Simulation summary

[r²SCAN] EuTaO4 (space group C2/c): magnetic moment = 1.00 μB/atom
[r²SCAN] PtSn2O6 (space group P42/mnm), (110) surface: surface ionization energy = 6.91 eV
[r2SCAN+rVV10 shifted to the HSE06 gap] NaIBr4 (space group C2/c, #15): refractive index at long wavelengths = 2.24, electronic permittivity = 5.00, refractive index at 589 nm = 2.47, birefringence at long wavelengths = 0.863, birefringence at 589 nm = 1.155, onset of direct absorption at 1 per μm = 2.84 eV
[r2SCAN+U] Ba4UPu3O12 (space group P-1, #2): energy above hull = 17 meV/atom, density = 8.32 g/cm³
[r²SCAN] ScCd2Sn (space group P4/mmm, #123), Sn-119 Mossbauer data: isomer shift against CaSnO3 or SnO2 (Sn) = 2.02 mm/s, quadrupole splitting (Sn) = -1.79 mm/s, field gradient Vzz (Sn) = 21.6 ×10²¹ V/m², field gradient's asymmetry (Sn) = 0.00
[r²SCAN] (110)-oriented BaSr3Te2Se2 surface (space group P4/nmm, #129): surface energy = 0.33 J/m2
[HSE] Pb4SnS5 (space group I4/mmm): calculated band gap = 0.38 eV [observed: Pb0.8Sn0.2S (alloy, Pnma): band gap 1.22 eV (295 K, diffuse reflectance)]
[r²SCAN] CeNiZn (space group P-62m, #189): resistivity times mean free path along worst axis = 25.4 ×10⁻¹⁶ Ω m², spin polarisation of current = -41 %
[GGA-PBEsol] Cr3Sn (space group Pm-3n): density of states within about 0.2 eV of the Fermi level = 0.948 states/eV per atom, shear modulus (Hill average) = 97.33 GPa, Young's modulus (Hill average) = 254.0 GPa, elastic constant C11 = 364.8 GPa, elastic constant C12 = 143.3 GPa, elastic constant C44 = 89.29 GPa
[HSE] (101)-oriented Ca4Sb2S surface (space group I-42d, #122), top layer half a plane of Sb, then Ca, from the bulk band edges: surface electron affinity = 2.23 eV
[r²SCAN] BaMg2(PO4)2 (space group R-3, #148), temp. 600 K: frequency below which heat is carried (50%) = 118 cm-1, frequency below which heat is carried (90%) = 433 cm-1
[r²SCAN] Ca2LaAu3 (space group P21/m): volume = 26.1 Å³/atom
[r2SCAN+rVV10] ordered LaSb0.5P0.5 (space group P4/mmm, #123): states at the Fermi level = 0.038 per eV per atom
[HSE] BaNbF7 (space group P21/m), (10-1) surface, ending in F over 2 F, from the bulk band edges: surface ionization energy = 10.86 eV
[r2SCAN+rVV10] nickel hexathiohypodiphosphate (space group C2/m, #12): magnetic moment = 0.00 μB/atom
[r2SCAN+rVV10] (101)-oriented PbCdBr4 surface (space group I41/a, #88): surface energy = 0.26 J/m2
[r²SCAN] Ta2MoIr (space group P4/mmm, #123): states at Fermi level with spin-orbit coupling = 0.52 per eV per atom
[r2SCAN+rVV10] amorphous Sn0.45Si0.29Ga0.26O1.87 (remark: a learned potential made the glass): electronic dielectric constant = 3.34, static dielectric constant = 10.0
[GGA-PBEsol] beta-ErH2 (space group Fm-3m), +2% biaxial strain in the (110) plane, other dimensions held: mean distance to the nearest neighbour = 2.252 Å, shortest distance from H to its first shell of neighbours = 2.252 Å, longest distance from H to its first shell of neighbours = 2.265 Å
[rVV10] PdSe2Br6 (space group P-1), at 3 GPa: calculated band gap = 0.69 eV
[r²SCAN] La2InGa2 (space group C2/m): plasma frequency = 1.32 eV, rms Fermi velocity = 2.17 ×10⁵ m/s, resistivity times mean free path = 69.5 ×10⁻¹⁶ Ω m², lowest plasma frequency = 1.27 eV, highest plasma frequency = 1.38 eV, resistivity times mean free path along best axis = 63.9 ×10⁻¹⁶ Ω m²
[r²SCAN] NaCd2PuO6 (space group R3, #146): electron mass (in the ab plane) = 3.1 m_e
[r2SCAN+U] sillenite Bi12CoO20: electrons per atom (filled shells, O 2p) = 5.0, band centre from the valence band top (filled shells, O 2p) = -2.50 eV
[r²SCAN] TlCu3S3 (space group Pm-3n): wavelength (dip in reflectance) = 650 nm, reflectance (dip in reflectance) = 9 %